According to r²SCAN+rVV10, ScTiN2 [R-3m] has a bulk modulus B of 258 GPa.

At the r²SCAN+rVV10 level, Ba₂MnP₂ (barium manganese phosphide) [Ibam] shows a bulk modulus B of 45 GPa.

At the DFT (r2SCAN) level, SnSiS4 [I-4] shows a bulk modulus B of 21 GPa.

At the r²SCAN+rVV10 level, C₄H₅ON₂Br [P-1] shows a bulk modulus B of 13 GPa.

Measurements on FeOCl (Pmmn) find a bulk modulus of 45 GPa (FeOCl type, 6 K, XRD equation of state). At the HSEsol, Reuss's bound, as under hydrostatic pressure level, FeOCl [Pmmn] shows a bulk modulus B of 6 GPa.

According to DFT (r2SCAN), Np₂Ru₃Si (neptunium ruthenium silicide) [R-3m] has a bulk modulus B of 160 GPa.

According to DFT (r2SCAN), La₄IrPtAg₂ intermetallic [P2/m] has a bulk modulus B of 53 GPa.

According to r²SCAN+U, CrTiO₄ (chromium titanium oxide) [I4₁md] has a bulk modulus B of 241 GPa.

At the DFT (r2SCAN) level, Zr₁₂AlSn₃ intermetallic [P4/mmm] shows a bulk modulus B of 104 GPa.

According to DFT (r2SCAN), Sr₃Ge₂N₂ [P2₁/m] has a bulk modulus B of 55 GPa.

According to r²SCAN+rVV10, BaS₃ (barium sulfide) [Aea2] has a bulk modulus B of 32 GPa.

According to r²SCAN+U, double perovskite La₂MgMnO₆ has a bulk modulus B of 157 GPa.

At the DFT (r2SCAN) level, YPt₂Al intermetallic [P6₃/mmc] shows a bulk modulus B of 137 GPa.

At the r²SCAN+rVV10 level, Zn₂SiTe₄ [I-42m] shows a bulk modulus B of 36 GPa.

According to DFT (r2SCAN), Mg₂Ag₄Sn intermetallic [Immm] has a bulk modulus B of 68 GPa.

According to PET-OMat-S (machine-learned potential), Sc₅BiSiSe₃S₂ [Cm] has a bulk modulus B of 62 GPa.